Computed values

## YCuSi (P6_3/mmc)
r2SCAN results
volume per atom: 19 Å3/atom
experiment: volume 18.49 Å³/atom (diffraction)

## Zr5Ge3B (C2/m)
r2SCAN results
volume per atom: 19 Å3/atom

## rock-salt lanthanum monotelluride (Fm-3m), at 1.5 GPa
MACE-MPA-0 (machine-learned potential) results
volume per atom: 33 Å3/atom
experiment: LaTe (Fm-3m) at ambient pressure: volume 33.32 Å³/atom (diffraction)

## bcc gold
PW91 results
volume per atom: 18 Å3/atom
experiment: Au (Fm-3m): volume 16.88 Å³/atom (293 K, diffraction)